Calculated properties

La5Rh2Sn (I4/mcm) was studied in r²SCAN, where its magnetic moment equals 0.1 μB/atom.

Ti11Si5 (Amm2) was studied in r²SCAN, where its magnetic moment equals 0.0 μB/atom.

Within r2SCAN+rVV10, Al2Te2Se (Imm2) is found to have a magnetic moment of 0.0 μB/atom.

full-Heusler Fe2TaAl (Fm-3m) was studied in r²SCAN, where its magnetic moment equals 0.0 μB/atom.

rock-salt TmTe (Fm-3m) (4f electrons in the valence) was studied in PBEsol, where its magnetic moment equals 0.6 μB/atom.

double perovskite Ca2NiWO6 was studied in r2SCAN+U, where its magnetic moment equals 0.0 μB/atom.

Within r²SCAN, ε1-Cu3Ge is found to have a magnetic moment of 0.0 μB/atom.

Within r2SCAN+U, Zn2Cr2O7 (Cm) is found to have a magnetic moment of 0.2 μB/atom.

Ag3AlGe2 (P3) was studied in r²SCAN, where its magnetic moment equals 0.0 μB/atom.

ZnCr2Te4 (Fd-3m) was studied in r2SCAN+rVV10, where its magnetic moment equals 0.9 μB/atom.

Within r²SCAN, Pd3Te2 (P21/m) is found to have a magnetic moment of 0.0 μB/atom.

FeCoNi2 (P4/mmm) (-1% biaxial strain in the (001) plane) was studied in r²SCAN, where its magnetic moment equals 1.5 μB/atom.

Within r²SCAN, NaBa2Fe2N3 (C2/c) is found to have a magnetic moment of 0.0 μB/atom.

Within r²SCAN, Cr2Si (Pnma) is found to have a magnetic moment of 0.0 μB/atom.

Within HSE06, FePdSb (P4/nmm) is found to have a magnetic moment of 1.1 μB/atom.

Within HSE06, Cu5Co7 (P3m1) (on the lattice of Rh5Co7) is found to have a magnetic moment of 1.1 μB/atom.

La4AgGa2 (R-3m) was studied in r²SCAN, where its magnetic moment equals 0.1 μB/atom.

ScNi4Si (Cccm) was studied in r²SCAN, where its magnetic moment equals 0.0 μB/atom.

Within r²SCAN, CrRe2Se4 (P1) is found to have a magnetic moment of 0.0 μB/atom.

Within r2SCAN+rVV10, C18H15Cl3CoN2 (P-1) is found to have a magnetic moment of 0.0 μB/atom.

ZnBe3Te4 (P-43m) was studied in r²SCAN, where its magnetic moment equals 0.0 μB/atom.

YScGa2 (Cmcm) was studied in r²SCAN, where its magnetic moment equals 0.0 μB/atom.

NH4Fe(HCO2)Cl2 (C2/c) was studied in r2SCAN+U+rVV10, where its magnetic moment equals 0.3 μB/atom.

In2Ge2Te (R-3m) was studied in r2SCAN+rVV10, where its magnetic moment equals 0.0 μB/atom.

Ca2Co2AlC (Immm) was studied in r²SCAN, where its magnetic moment equals 0.0 μB/atom.

Within r2SCAN+rVV10, LiMgSbO4 (Imma) is found to have a magnetic moment of 0.0 μB/atom.

In experiments on UAsS (P4/nmm), the saturation moment per atom is 0.39 μB (4.2 K, spontaneous moment from easy-axis magnetisation). UAsS (P4/nmm) was studied in PBEsol, where its magnetic moment equals 0.7 μB/atom.

Within r²SCAN, ScZr2Ni (P4mm) is found to have a magnetic moment of 0.0 μB/atom.

MgCo5(P2O7)4 (P-1) was studied in r2SCAN+U, where its magnetic moment equals 0.0 μB/atom.

Within r2SCAN+U, Zn5MnO4(BO3)2 (Pmc21) is found to have a magnetic moment of 0.2 μB/atom.

Co8Ge (I4/mmm) was studied in AM05, where its magnetic moment equals 1.3 μB/atom.

BaInMoF6 (P-3) was studied in r2SCAN+U, where its magnetic moment equals 0.0 μB/atom.